First-principles data

CoIr2W (I4/mmm), spins parallel by LDA -> density of states within about 0.4 eV of the Fermi level 0.905 states/eV per atom, spin polarisation near the Fermi level -14.72 %, largest spin moment on one atom 1.102 μB
Bi2Rh3S2 (R-3m), neutral rhodium vacancy, 28-atom cell by WC -> density of states within about 0.4 eV of the Fermi level 0.501 states/eV per atom
BiRu2O6 (P-31m), neutral ruthenium vacancy, 27-atom cell by LDA -> density of states within about 0.4 eV of the Fermi level 0.653 states/eV per atom
FeAg2Se2O6 (R-3m) by GGA-PBEsol (remark: not the ground state) -> density of states within about 0.4 eV of the Fermi level 0.256 states/eV per atom, spin polarisation near the Fermi level -91.81 %, elastic constant C11 151.2 GPa, elastic constant C12 77.84 GPa, elastic constant C13 52.81 GPa, elastic constant C33 87.89 GPa
Y2CoNiB2N2 (P-4m2) by HSE -> density of states within about 0.4 eV of the Fermi level 0.265 states/eV per atom
BaSrCu2Si4 (C2/m), 2 + 2 superlattice by r²SCAN -> density of states within about 0.4 eV of the Fermi level 0.363 states/eV per atom
AuCuAgS2 (P4/mmm), 1 + 1 superlattice by WC -> density of states within about 0.4 eV of the Fermi level 0.214 states/eV per atom
AgPd12Y3 (P4/mmm), neutral yttrium vacancy (site 2 of 2), 32-atom cell by r2SCAN+rVV10 -> density of states within about 0.4 eV of the Fermi level 0.725 states/eV per atom
Sc3SnN2 (P63/mmc) by GGA-PBEsol -> density of states within about 0.4 eV of the Fermi level 0.248 states/eV per atom, shear modulus (Hill average) 99.89 GPa, Young's modulus (Hill average) 241.4 GPa, elastic constant C11 287.7 GPa, elastic constant C12 74.68 GPa, elastic constant C13 63.18 GPa
Ga4InAu3Ba2 (P-4m2), neutral gallium-on-gold antisite defect (4-fold site), 30-atom cell by r²SCAN -> density of states within about 0.4 eV of the Fermi level 0.447 states/eV per atom
V2W2S5Te3 (Pm), -2.25% biaxial strain in the (100) plane, other dimensions held by OFR2 -> density of states within about 0.4 eV of the Fermi level 0.543 states/eV per atom
Ni2PtPd5Co4 (P1), P1 order with 35% unlike pairs by HISS (remark: doubtful: the cells may be in different spin or electronic states, so their differences needn't come from the stated change) -> density of states within about 0.4 eV of the Fermi level 0.266 states/eV per atom, spin polarisation near the Fermi level -17.42 %, largest spin moment on one atom 2.464 μB
Ga3CuBa (I4mm), neutral interstitial hydrogen atom, 25-atom cell by r2SCAN+D3(BJ)-ATM -> density of states within about 0.4 eV of the Fermi level 0.388 states/eV per atom
Ge3Sb2SeTe5 (P1), Sn substituting for Ge (site 2 of 3), 1 in 9 by HSE (remark: doubtful) -> density of states within about 0.4 eV of the Fermi level 0.193 states/eV per atom
Pt3MnY2Si4 (P-4m2) by mBEEF -> density of states within about 0.4 eV of the Fermi level 0.491 states/eV per atom
Pd6La2B (P-3m1) by HISS -> density of states within about 0.4 eV of the Fermi level 0.239 states/eV per atom
AlGaBa2 (R3m), neutral aluminum vacancy, 28-atom cell by r²SCAN -> density of states within about 0.4 eV of the Fermi level 0.821 states/eV per atom
ZnCuY (P31m) by GGA-PBEsol -> density of states within about 0.4 eV of the Fermi level 0.697 states/eV per atom
niobium(IV) sulfide (NbS2) (P-6m2), +4.5% shear strain between [11-20] and [1-100] by vdW-DF -> density of states within about 0.4 eV of the Fermi level 0.712 states/eV per atom
Ni2PtLa (C2/m), neutral lanthanum vacancy (20-fold site), 36-atom cell by r²SCAN -> density of states within about 0.4 eV of the Fermi level 0.692 states/eV per atom, spin polarisation near the Fermi level -34.14 %, net spin moment of the cell 5.681 μB, largest spin moment on one atom 0.531 μB
CaZn2Al2 (P4/nmm), Sn substituting for Zn (5-fold site), 25% Sn by r²SCAN -> density of states within about 0.4 eV of the Fermi level 0.258 states/eV per atom
Zn2PdTa (P4/mmm) by GGA-PBEsol -> density of states within about 0.4 eV of the Fermi level 0.431 states/eV per atom
Al3Ga2Ba3 (P63/mmc), lanthanum-on-barium substitution (14-fold site), 1 in 12 by GGA-PBEsol -> density of states within about 0.4 eV of the Fermi level 0.469 states/eV per atom
Ti2PBi (P63/mmc), tellurium-on-phosphorus substitution, 1 in 8 by r²SCAN -> density of states within about 0.4 eV of the Fermi level 0.485 states/eV per atom
PdV5Nb3 (Imm2) by rSCAN -> density of states within about 0.4 eV of the Fermi level 1.060 states/eV per atom
RuBC (Pmm2), 1 + 1 superlattice by TM -> density of states within about 0.4 eV of the Fermi level 0.662 states/eV per atom
IrCa2O4 (Cmmm) by HSE -> density of states within about 0.4 eV of the Fermi level 0.272 states/eV per atom
Mn3Sc2HfGe3 (Amm2) by HSE -> density of states within about 0.4 eV of the Fermi level 0.327 states/eV per atom, spin polarisation near the Fermi level -62.77 %, largest spin moment on one atom 4.100 μB, energy of mixing from ScMnGe and HfMnGe in the P-62m structure 2.857 meV/atom
Al3Cd3Sb3SO2 (Cm) by r²SCAN -> density of states within about 0.4 eV of the Fermi level 0.114 states/eV per atom
L12 trinickel aluminide by optB88-vdW -> density of states within about 0.4 eV of the Fermi level 0.928 states/eV per atom, spin polarisation near the Fermi level -23.50 %, largest spin moment on one atom 0.243 μB; vs experimental value: ordered moment 0.075 μB (cubic Cu3Au type (L1_2), for Ni, magnetisation)
MgZnAl (P-62m), Cd substituting for Mg, 11.1% Cd by MS-PBEl -> density of states within about 0.4 eV of the Fermi level 0.327 states/eV per atom
Ga2AlSb3 (F222) by BEEF-vdW -> density of states within about 0.4 eV of the Fermi level 0.427 states/eV per atom